Computed values

Q: What does r2SCAN+U give for Li2MnBr4 (Cmmm)?
A: The volume is 23.9 Å³/atom.

In the lab, unstrained NbN (P-6m2) shows a volume of 10.44 Å³/atom (diffraction).
Task: estimate the revPBE result for WC-type niobium nitride (P-6m2) (+2% biaxial strain parallel to (11-20)).
Answer: volume 11.4 Å³/atom

Task: estimate the GW (G0W0 from PBE) result for B2AsSb (P-4m2) (under 12 GPa pressure).
Answer: calculated band gap 1.16 eV

Q: What does rev-vdW-DF2 give for AuGaO2 (P63/mmc)?
A: The volume is 12.4 Å³/atom.